First-principles data

With r2SCANh, we obtain for rock-salt MgSe (Fm-3m) a total magnetic moment per atom of 0.0 μB/atom.

With SevenNet-l3i5 (machine-learned potential), we obtain for CdMgW2O8 (P2) a wavenumber of the lowest-lying optical phonon at the Brillouin zone centre (negative if imaginary) of 85.76 1/cm.

Calculations on K2LiVS4 (Fddd) with PBE yield a calculated VBM–CBM gap of 1.6 eV.

Calculations on BaCaSn (Pnma) with HSE06 yield a calculated direct band gap of 0.69 eV.

With PBEsol, we obtain for rutile SnO2 (P42/mnm) (+1.5% biaxial strain in the (001) plane) a stiffness matrix element C13 of 127.2 GPa, a stiffness matrix element C33 of 403.0 GPa, a stiffness matrix element C44 of 83.46 GPa, a strain energy per atom of 4.491 meV/atom, an average in-plane stress (σ_xx + σ_yy)/2 (tensile > 0) of 4.091 GPa and a VRH Poisson's ratio of 0.284. In experiments on unstrained SnO2 (P42/mnm), the C13 is 155.5 GPa (single crystal), the C33 is 449.6 GPa (single crystal) and the Poisson's ratio is 0.29 (single crystal, Voigt-Reuss-Hill average of ultrasonic elastic constants). In experiments on unstrained SnO2 (cassiterite (rutile structure), P42/mnm), the C44 is 103.1 GPa (298 K).

With r2SCAN, we obtain for BaSmBi (I4/mmm) a D_calc of 7.11 g/cm^3, an E_hull (compound itself excluded from the hull) of 35 meV/atom and a DOS(E_F) of 0.94 per eV per atom.

With PBE, we obtain for LuFe2Co2 (I4/mmm) a total magnetic moment per atom of 1.4 μB/atom.

With r2SCAN, we obtain for RbCoPd4 (Cmmm) a volume of 19 Å³ per atom.

With PBE+D3(BJ), we obtain for a freestanding sheet of TaSnSe4 (C2/m) (2 layers) an energy of cleavage of 0.5 J/m².

Calculations on RuAl (P63/mmc) with PBEsol yield an electronic DOS in a window of about ±0.2 eV centered on the Fermi energy of 0.708 states/eV per atom, an average band velocity magnitude at E_F of 4.403 10⁵ m/s, a shear modulus (VRH average) of 70.27 GPa, a Young's modulus (Voigt–Reuss–Hill average) of 189.2 GPa, a stiffness matrix element C11 of 283.9 GPa and a stiffness matrix element C12 of 154.5 GPa. In the lab, RuAl (Pm-3m) shows a shear modulus of 106 GPa (polycrystal, experimental column of Table 8) and a Young's modulus of 267 GPa.

With r2SCAN, we obtain for the As_C defect (site 3 of 4) in Si5C4Ge (Cm) (1 in 12) an electronic DOS in a window of about ±0.4 eV centered on the Fermi energy of 0.122 states/eV per atom.

Calculations on GaBNP (P3m1) (+1.2% biaxial strain in the (0001) plane) with PBE yield a directionally averaged hole effective mass (harmonic mean) of 0.376 m0, a strain energy per atom of 4.159 meV/atom and an average in-plane stress (σ_xx + σ_yy)/2 (tensile > 0) of 4.472 GPa.

Calculations on Sr2LuPaO6 (P21/c) with r2SCAN yield an E_form of -3.6 eV per atom.

With r2SCAN, we obtain for PtHgGa (P4/nmm) a bulk modulus B_0 of 105 GPa.

With Boltzmann equation in PET-MAD, on a structure that the potential relaxed and DFT didn't, we obtain for Cs2OsO4F2 (Cm) (temperature: 300) an orientationally averaged κ_ph at T = 300 K from the BTE with MLIP force constants of 0.76 W m⁻¹ K⁻¹, a κ_L along the highest-κ_L direction (BTE, MLIP, 300 K) of 0.92 W m⁻¹ K⁻¹, a MLIP-BTE phonon thermal conductivity at 300 K, minimised over all directions of 0.63 W m⁻¹ K⁻¹, a ratio of maximum to minimum directional lattice thermal conductivity at 300 K from the Boltzmann transport equation with a machine learning interatomic potential of 1.45, an average isotopically pure lattice thermal conductivity at 300 K (BTE, machine-learning potential) of 0.76 W m⁻¹ K⁻¹ and a mode-averaged relative phonon linewidth ⟨Γ/ω⟩ (MLFF + BTE, 300 K) of 5.8 %.

Calculations on GaAs incorporating 30% AlAs and 10^19.4 zinc atoms per cm³, grown at 900 °C with anion share 0.6 under a hydrogen pressure of 10^−1 bar and subsequently heat-treated at 400 °C with VASP (PBEsol with hybrid band edges) yield a log₁₀ of the valence-band hole concentration in cm⁻³ of 19.40, a common logarithm of the compensating charge per cubic centimetre of 17.24, a log10 dopant solubility [cm^-3] of 20.02 and a supersaturation Δμ of -0.231 eV.

With WC, we obtain for Li2PdGa (F-43m) an electronic DOS in a window of about ±0.2 eV centered on the Fermi energy of 0.356 states/eV per atom and an average band velocity magnitude at E_F of 8.654 10⁵ m/s.

Calculations on CaAl2O4 (Fd-3m) with r2SCANh yield a calculated VBM–CBM gap of 5.9 eV.

Calculations on TaTi2C2N (P-3m1) with r2SCAN yield a wavenumber of the lowest-lying optical phonon at the Brillouin zone centre (negative if imaginary) of 146.0 1/cm, a ρ_ph(300 K) in the ab plane of 16.88 μΩ cm, a c-axis electron-phonon resistivity at 300 K of 20.44 μΩ cm, an electron-phonon interaction constant lambda of 0.591 and an electron mean free path at 300 K of 5.202 nm.

With MACE-MPA-0 (machine-learned potential), we obtain for cubic PbTiO3 a longitudinal wave velocity of the polycrystalline aggregate of 6.067 km s⁻¹, a polycrystalline shear wave velocity of 3.335 km s⁻¹ and a Debye temperature Θ_D from the average sound velocity of 476.1 K. When PbTiO3 (P4mm) is measured, the Debye temperature is 337 K (polycrystal, calorimetric, specific heat).

Calculations on MgAl (P2/m) (-0.5% uniaxial strain along [001]) with PBEsol yield a volume of 19 Å³ per atom.

Calculations on Sr2RuNbO6 (I4/m) with MACE-MPA-0 (machine-learned potential) yield a volume of 13 Å³ per atom.

Calculations on 3R-TaSe2 (R3m) with rev-vdW-DF2 yield a volume of 22 Å³ per atom. In the lab, TaSe2 (P63/mmc) shows a volume of 21.67 Å³/atom (diffraction).

Calculations on AcBiTe (P4/nmm) with r2SCAN+D4 yield a D_calc of 8.90 g/cm^3, an E_hull (compound itself excluded from the hull) of -90 meV/atom and a DOS(E_F) of 0.09 per eV per atom.

Calculations on rock-salt RbCl (Fm-3m) with PET-OMAD-S (machine-learned potential) yield a bulk modulus B_0 of 16 GPa. In the lab, it shows a bulk modulus of 15.6 GPa (rocksalt, 293 K).

With PBE, we obtain for LuZrNS (R3m) a D_calc of 8.30 g/cm^3, an E_hull (compound itself excluded from the hull) of 28 meV/atom, an E_coh of 6.42 eV per atom and a DOS(E_F) of 0.03 per eV per atom.

With PBE, we obtain for Cs2NaFeCl6 double perovskite (Fm-3m) an E_form of -1.5 eV per atom.

Calculations on BaGa2Ge2O8 (P21/c) with r2SCAN+rVV10 yield a bulk modulus B_0 of 47 GPa.

With r2SCAN, we obtain for Ni2PtSi (I4/mcm) a volume of 12 Å³ per atom.

With LDA, we obtain for a wurtzite InP(10-10) slab (3.6 Å film) a surface ionization potential of 5.4 eV. In experiments on InP (phase not stated), the surface ionisation energy is 5.69 eV (photothreshold).

Calculations on BaSrMo2O8 (I-4) with PBEsol yield a Δn (n_e − n_o) of 0.001.

With r2SCAN, we obtain for Sc3Ir2 (R-3) a D_calc of 8.89 g/cm^3, an E_hull (compound itself excluded from the hull) of 76 meV/atom, an E_coh of 6.15 eV per atom and a DOS(E_F) of 0.50 per eV per atom.